InGa$_{5}$Se$_{5}$S (Cm), at p = 2 GPa by rVV10 -> minimum optical phonon frequency ω$_{min}$ at the Γ point (imaginary modes negative) 51.53 cm⁻¹
Li$_{3}$BiSe$_{4}$ (Cmmm) by HSE06 -> minimum optical phonon frequency ω$_{min}$ at the Γ point (imaginary modes negative) 25.14 cm⁻¹
rhombohedral BaGeF$_{6}$(11$\bar{2}$0) on a rhombohedral BaSiF$_{6}$(11$\bar{2}$0) substrate by r2SCAN+rVV10 with HSE06 band edges -> VBO (film − the substrate) 0.0326 eV, CBO (film − the substrate) -1.73 eV
Tl$_{2}$O (P$\bar{3}$m1) by r2SCAN -> density ρ 9.81 g/cm³, signed distance to the hull of all other phases (positive above) -92 meV per atom, cohesive energy E$_{c}$ 3.00 eV atom⁻¹; vs measured: Tl2O (R-3m): cohesive energy 2.69 eV per atom (heats of formation); Tl2O (rhombohedral, R-3m): density 10.36 g/cm³
BaCaZnSb2 (Cmc21) by r2SCAN+rVV10 -> atomic volume 31.1 Å³ per atom
Ca$_{3}$Zn$_{9}$Al$_{2}$ (Immm) by r2SCAN -> ⟨q$_{Bader}$⟩(Ca) 1.35 e, ⟨q$_{Bader}$⟩(Zn) -0.58 e, ⟨q$_{Bader}$⟩(Al) 0.56 e
AlB$_{3}$N$_{4}$ (Cm), +1.6% axial strain along [100] at fixed cross-section by rev-vdW-DF2 -> calculated min. direct gap 3.054 eV
Er3O2F5 (Pnma), at 300 K by r2SCAN -> cubic anharmonic force as a percentage of the harmonic force at classical thermal displacements 15, four-phonon share of heat-carrying phonon scattering in per cent 17, 100 × κ$_{C}$/(κ$_{P}$ + κ$_{C}$) 17
cubic CdSe (F$\bar{4}$3m), (110) biaxial strain, ε = -1% by HSE06 -> atomic volume 28.7 Å³ per atom; vs measured: unstrained CdSe (P63mc): volume 28.05 Å³/atom (diffraction)
YAgSnPbS$_{4}$ (P2/m) by PBEsol -> elastic-constant Debye temperature T$_{D}$ 250.5 K
BiAuO$_{2}$ (R$\bar{3}$m) by r2SCAN shifted to the HSE06 gap -> calculated onset–gap separation (E$_{onset}$ − E$_{gap}$) 1.50 eV, direct absorption onset at α = 10 μm⁻¹ 3.60 eV, α$_{direct}$ at λ = 589 nm 0.00 per μm, photovoltaic efficiency limit of a 0.5 μm film from direct optical transitions 2.0 %
CuNi4S8 (F-43m) by r2SCAN -> lightness (L*) 76, a* value 1, CIELAB b* 4, chroma C* 5
alpha-PbO2-type SnO$_{2}$, T = 300 K by r2SCAN -> lattice thermal conductivity along the a axis within a single 100 nm grain 14 W m-1 K-1, b-axis κ$_{ph}$ within one 100 nm crystallite 12 W m-1 K-1, intragranular κ$_{lat}$ along the c axis (grain size 100 nm) 16 W m-1 K-1
ZnScInSe$_{3}$ (Cmcm) by r2SCAN+rVV10 -> first-order pressure coefficient of the electronic gap -59.0 meV/GPa, calculated volume deformation potential of the band gap a$_{V}$ 1.99 eV, calculated derivative of the smallest direct gap with respect to ln V 1.99 eV, bulk modulus 33.8 GPa
Zr$_{6}$Nb$_{2}$O$_{17}$ (C2) by r2SCAN -> magnetic moment 0.00 μB/atom
Rb$_{3}$Tb$_{3}$NpS$_{8}$ (R$\bar{3}$m) by r2SCAN+rVV10 -> average Bader volume of Rb 28.0 Å³, average Bader volume of Tb 16.2 Å³, average Bader volume of Np 19.1 Å³, average Bader volume of S 33.3 Å³
Ca$_{2}$CuAuO$_{4}$ (P4/mmm) by HISS -> atomic volume 13.6 Å³ per atom
Mn$_{3}$Ni (I4/mmm) by r2SCAN -> incompressibility 111 GPa
BaGd$_{2}$PtO$_{5}$ (P4/mbm) by r2SCAN -> magnetic moment 0.00 μB/atom
alpha2-Au$_{3}$Zn by r2SCAN -> ε′(633 nm) -16, optical dielectric constant (imaginary part, 633 nm) 8.0
Ti2Ta2O9 (I41/amd) by r2SCAN -> heat of formation -3.19 eV atom⁻¹
Ge$_{2}$ON$_{2}$(110) surface (Cmc2$_{1}$), GeN termination above O by r2SCAN -> surface energy 1.50 J m-2
V4CuAuC2 (P-6m2) by r2SCAN -> V$_{zz}$(Cu) -4.59 ×10²¹ V/m², electric field gradient asymmetry η at the copper nucleus 0.00, Cu NQCC (absolute value) 24.4 MHz, highest pure quadrupole resonance frequency of copper 12.2 MHz, electric field gradient asymmetry η at the carbon nucleus 0.00
CaGe on Ge(110) by r2SCAN with HSE06 band edges -> n-type SBH 0.642 eV, p-type SBH 0.0108 eV
TiNa2I6 (P21/c, monoclinic) by r2SCAN -> per-axis u$_{rms}$ of Na at T = 0 K 9.1 pm, per-axis u$_{rms}$ of Na at T = 300 K 23.4 pm, per-axis u$_{rms}$ of Ti at T = 0 K 5.3 pm, per-axis u$_{rms}$ of Ti at T = 300 K 14.5 pm, per-axis u$_{rms}$ of I at T = 0 K 4.9 pm, per-axis u$_{rms}$ of I at T = 300 K 15.9 pm
CoIrGe$_{4}$ (P4/mmm) by r2SCAN -> shear modulus G 34.8 GPa, Young's modulus E 96.6 GPa, Poisson's ratio σ 0.39, density ρ 9.41 g/cm³, bulk modulus 146 GPa, universal anisotropy 0.10
BaMg$_{7}$Zn$_{5}$ (Imm2) by r2SCAN -> ρλ product along the least favorable axis 25.0 ×10⁻¹⁶ Ω m²
PtBiSb (P213), (001) surface, 13.2 Å film by PBEsol -> vacuum work function 4.42 eV
KSc$_{2}$NbO$_{6}$ (C2/m) by r2SCAN -> minimum optical phonon frequency ω$_{min}$ at the Γ point (imaginary modes negative) -115.8 cm⁻¹
Li2NiSn3O8 (R-3m) by r2SCAN+U -> maximum integrated spin magnetization within an atomic sphere 1.70 Bohr magnetons
CuScSb$_{2}$S$_{5}$ (Cmc2$_{1}$), holes by r2SCAN + spin-orbit coupling (remark: The undoped crystal's own electrons and holes change the coefficient by 10 μV/K or more up to 10¹⁸ per cm³ at 900 K, and the second set's often at heavier doping and lower temperature too. Those values hang on the gap, and on giving electrons and holes the same relaxation time. r2SCAN usually makes a gap too narrow. HSE06 gives these bands a gap of 1.53 eV) -> Seebeck coefficient (1e+18 cm⁻³ doping, 300 K) 550 μV K⁻¹, Seebeck coefficient (1e+19 cm⁻³ doping, 300 K) 354 μV K⁻¹, Seebeck coefficient (1e+20 cm⁻³ doping, 300 K) 168 μV K⁻¹, Seebeck coefficient (1e+21 cm⁻³ doping, 300 K) 40 μV K⁻¹
MgGaBr$_{3}$ (Pnma) by r2SCAN+rVV10 -> distance to the convex hull 54 meV per atom, cohesive energy E$_{c}$ 3.08 eV atom⁻¹, density ρ 4.06 g/cm³